Calculated properties

We ran r2SCAN+U+rVV10 on rhombohedral chromium triiodide and found that its Curie temp. is 101 K, its magnetic transition temperature (MFA) is 149 K, its TCW is 149 K, its total magnon bandwidth W_mag is 42 meV, its magnon stiffness constant D is 103 meV Å² and its exchange stiffness coefficient is 0.90 pJ/m. In experiments on CrI3 (phase not stated), the Curie temperature is 45 K (2D thin layers) and the Curie-Weiss temperature is 70 K (powder). When AcRhSbO6 (P-31c) is calculated with r2SCAN meta-GGA, the Curie temp. is 107 K, the magnetic transition temperature (MFA) is 134 K, the TCW is 134 K and the total magnon bandwidth W_mag is 97 meV. We ran r2SCAN+U on AgMnV2O7 (C2) and found that its Curie temp. is 15 K, its magnetic transition temperature (MFA) is 23 K, its TCW is 23 K, its total magnon bandwidth W_mag is 7.4 meV, its magnon stiffness constant D is 12 meV Å² and its exchange stiffness coefficient is 0.13 pJ/m. We ran r2SCAN meta-GGA on Ti3CrCo2 (Cmmm) and found that its Curie temp. is 544 K, its magnetic transition temperature (MFA) is 666 K and its TCW is 665 K. We ran r2SCAN+U on MgCoMn3O8 (R-3m) and found that its Curie temp. is 77 K, its magnetic transition temperature (MFA) is 151 K, its TCW is 52 K, its total magnon bandwidth W_mag is 48 meV, its magnon stiffness constant D is 38 meV Å² and its exchange stiffness coefficient is 0.63 pJ/m. We ran r2SCAN meta-GGA on spinel MnFe2O4 (Fd-3m) and found that its Curie temp. is 668 K, its magnetic transition temperature (MFA) is 879 K, its TCW is -1000 K, its total magnon bandwidth W_mag is 147 meV, its magnon stiffness constant D is 514 meV Å² and its exchange stiffness coefficient is 13 pJ/m. Experiment gives it a Curie temperature of 573 K (roughly) and a Curie-Weiss temperature of 580 K (spinel, polycrystal, magnetic susceptibility). When Ti2MnPt (P4/mmm) is calculated with r2SCAN meta-GGA, the Curie temp. is 1470 K, the magnetic transition temperature (MFA) is 1780 K, the TCW is 1780 K and the total magnon bandwidth W_mag is 421 meV. When MgCoMnF6 (P-31c) is calculated with r2SCAN+U, the Curie temp. is 41 K, the magnetic transition temperature (MFA) is 57 K, the TCW is -52 K, the total magnon bandwidth W_mag is 10 meV, the magnon stiffness constant D is 68 meV Å² and the exchange stiffness coefficient is 0.51 pJ/m. When Gd2Cu2O2SeS (P4mm) is calculated with r2SCAN meta-GGA, the Curie temp. is 2.2 K, the magnetic transition temperature (MFA) is 9.4 K, the TCW is -25 K and the total magnon bandwidth W_mag is 0.72 meV. We ran r2SCAN+rVV10 on C7H5FeNO5 (P2_1/c) and found that its Curie temp. is 35 K, its magnetic transition temperature (MFA) is 69 K, its TCW is 69 K, its total magnon bandwidth W_mag is 18 meV, its magnon stiffness constant D is 29 meV Å² and its exchange stiffness coefficient is 0.25 pJ/m. We ran r2SCAN meta-GGA on Sr2NiO3Cl (P4/nmm) and found that its Curie temp. is 217 K, its magnetic transition temperature (MFA) is 337 K, its TCW is 337 K and its total magnon bandwidth W_mag is 261 meV. We ran r2SCAN meta-GGA on Rh2SbO6 (P4_2/mnm) and found that its Curie temp. is 89 K, its magnetic transition temperature (MFA) is 154 K, its TCW is 154 K and its total magnon bandwidth W_mag is 394 meV. We ran r2SCAN+U on MgTi3V5O16 (P1) and found that its Curie temp. is 108 K, its magnetic transition temperature (MFA) is 253 K, its TCW is 193 K, its total magnon bandwidth W_mag is 187 meV, its magnon stiffness constant D is 90 meV Å² and its exchange stiffness coefficient is 0.93 pJ/m. We ran r2SCAN meta-GGA on CaLaCrMoO6 (Pc) and found that its Curie temp. is 315 K, its magnetic transition temperature (MFA) is 432 K, its TCW is -356 K, its total magnon bandwidth W_mag is 131 meV, its magnon stiffness constant D is 1240 meV Å² and its exchange stiffness coefficient is 4.1 pJ/m.